P-6m2 WN(10-12) on P4mm BaTiO3(100) | r²SCAN+rVV10 with HSE06 band edges (remark: this method failed a lab check: a barrier's change between two metals on one substrate) | electron barrier 0.24 eV | hole barrier 3.04 eV
intermetallic Ca2Ir2In3 [C2/m] | r2SCAN meta-GGA | states at the Fermi level per eV per atom of its element (Ca 3d) 0.26 | states at the Fermi level per eV per atom of its element (Ir 5d) 0.42 | states at the Fermi level per eV per atom of its element (In 5s) 0.060 | states at the Fermi level per eV per atom of its element (In 5p) 0.39
intermetallic La2IrCu3 [Fmmm] | r2SCAN meta-GGA | unscreened plasma energy of free electrons 3.51 eV | least unscreened plasma energy over polarisations 2.98 eV | lowest plasmon 11.49 eV | plasmonic quality −ε1/ε2 at 633 nm 0.02 | sunlight absorbed by an opaque piece 43 % | daylight through a 10 nm film 25 %
Cs2NaSnSb2 (cesium sodium tin antimonide) [Ibam] | r²SCAN+rVV10 | band centre from the Fermi level (filled shells, Sb 5s) -8.95 eV | electrons per atom (filled shells, Sb 5p) 4.1 | band centre from the Fermi level (filled shells, Sb 5p) -2.05 eV
ScRe2 on O-terminated diamond(001) | r2SCAN meta-GGA | interface energy -4.25 J/m²
Cd2(SO4)(OH)2 [C2/c], F_{O} center, site 8f at 0.18 0.13 0.8 | HSE06 hybrid DFT | transition level above valence band (+1/-1) 3.92 eV | transition level below conduction band (+1/-1) 0.65 eV
melt-quenched amorphous Hf17.3Al9.8Ta6.8O66.2 | r²SCAN+rVV10 (remark: a learned potential made the glass) | Cahill-Pohl minimum thermal conductivity at 300 K 0.95 W/(m K) | Cahill-Pohl minimum thermal conductivity at high temperature 1.1 W/(m K) | longitudinal speed of sound 4.95 km/s | transverse speed of sound 2.63 km/s
CdGe2O5 [P-1] | r2SCAN meta-GGA | shear modulus 64 GPa | Young's modulus 167 GPa
TiMnRuSi (titanium manganese ruthenium silicide) [F-43m], Ti_{Mn}⁰ center, 32-atom cell, from the pure elements | r2SCAN meta-GGA | formation energy 0.23 eV
La3Ni13B2 (lanthanum nickel boride) [P6/mmm] | r2SCAN meta-GGA | states at the Fermi level 0.47 per eV per atom
TlSmS2 [R-3m] | r²SCAN+rVV10 and r²SCAN | strongest infrared line 173 cm-1 | strongest infrared line's intensity 1344 km/mol | total infrared intensity 2010 km/mol | highest polar longitudinal frequency 284 cm-1
Sr2AgSb (strontium silver antimonide) [Amm2] | r²SCAN+rVV10 | formation energy -0.79 eV per atom
ordered Sn0.5Ge2.5Pb2 [R3m] | PET-MAD-S 1.6 (machine-learned potential) (remark: without LO-TO splitting) | highest zone-center phonon frequency 211 cm⁻¹
YCrSnO6 (yttrium chromium tin oxide) [Cc] | r²SCAN+U | Curie temperature 65 K | mean field temperature 84 K | Curie Weiss temperature 84 K | magnon bandwidth 63 meV | spin wave stiffness 202 meV Å² | exchange stiffness 0.73 pJ/m
LaN (lanthanum nitride) [Pmmn] | r2SCAN meta-GGA | volume 18.7 Å³ per atom [experiment: LaN (Fm-3m): volume 18.62 Å³/atom (diffraction)]
InAs (indium arsenide) | r²SCAN+rVV10 | elastic constant (C11) 84.5 GPa | elastic constant (C12) 47.8 GPa | elastic constant (C44) 38.5 GPa [experiment: C11 83.4 GPa (zincblende), C12 45.26 GPa, C44 39.6 GPa (single crystal, 300 K)]
SiNF [Pmn21], (010) surface, ending in F over Si | r²SCAN+rVV10 | cleavage energy 28.5 meV/Å² | tensile surface stress averaged over directions 0.4 N/m
La2Fe5Co12 [R-3m] | r2SCAN meta-GGA | resistivity times mean free path along worst axis 20.5 ×10⁻¹⁶ Ω m² | spin polarisation of current 80 %
ordered Hf0.5Zr0.5Rh3 [P4/mmm] | r2SCAN meta-GGA | resistivity times mean free path along worst axis 8.61 ×10⁻¹⁶ Ω m²
NiAl/6H-SiC (0001) interface | r²SCAN with HSE06 band edges (remark: this method failed its lab check) | electron barrier 1.02 eV | hole barrier 1.89 eV [experiment: NiAl on SiC (6H): Schottky barrier for holes 1.37 eV (p-type, I-V)]
CsTlPuCl6 (cesium thallium plutonium chloride) [Cc] | r²SCAN+U | sizes of spin moments (with spin-orbit coupling, Pu) 3.67 μB | net spin moment (with spin-orbit coupling) 3.86 μB per formula unit
ordered BaTe0.2Se0.8 [Immm], at 300 K | r²SCAN+rVV10 | frequency below which heat is carried (50%) 47 cm-1 | frequency below which heat is carried (90%) 87 cm-1
La6BiAs2S3 [C2/m] | r²SCAN+rVV10 | field gradient Vzz (Bi) -3.51 ×10²¹ V/m² | field gradient's asymmetry (Bi) 0.57 | quadrupole coupling size (Bi) 35.8 MHz | highest NQR line (Bi) 5.80 MHz | field gradient Vzz (As) 1.34 ×10²¹ V/m² | field gradient's asymmetry (As) 0.17
ZnAl3O5 (zinc aluminum oxide) [P21/m], no spin | r2SCAN meta-GGA | volume 10.9 Å³ per atom
KBa2NpS5 (potassium barium neptunium sulfide) [Immm] | r²SCAN+rVV10 | sizes of spin moments (with spin-orbit coupling, Np) 2.11 μB
IrO2F [Cc] | r2SCAN meta-GGA | states at the Fermi level per eV per atom of its element (Ir 5d) 0.28 | states at the Fermi level per eV per atom of its element (O 2p) 0.13 | states at the Fermi level per eV per atom of its element (F 2p) 0.025
Rb2Li2SiO4 [P-1], N_{O} center, site 2i at 0.14 0.36 0.61, in the growth that favours it most | r²SCAN with HSE06 band edges | formation energy with Fermi level in mid gap 1.80 eV
As2SO6 [P21212], Ge_{As} center | r²SCAN+rVV10 with HSE06 band edges | unpaired electrons (charge +1) 0.00 | unpaired electrons (charge 0) 1 | unpaired electrons (charge -1) 0.00
intermetallic Mg2Zn3Al [R-3m], -0.8% biaxial strain in the (0001) plane | PET-OMAD-S (machine-learned potential) (remark: without LO-TO splitting) | highest zone-center phonon frequency 351 cm⁻¹
RbInThCl6 [P-31c] | r²SCAN+rVV10 | nearest neighbours (Th–Cl) 2.69 Å | nearest neighbours (In–Cl) 3.16 Å | nearest neighbours (Rb–Cl) 3.28 Å
intermetallic Sc2Rh3In [P-3m1] | r2SCAN meta-GGA | mean energy of a set of vacancies 1.55 eV
VB2O4 [C2/c] | r²SCAN+U | bulk over shear modulus 1.54 | longitudinal sound speed 9.68 km/s | transverse sound speed 5.71 km/s | mean sound speed 6.33 km/s | Debye temperature 941 K | minimum lattice thermal conductivity 2.9 W/(m K)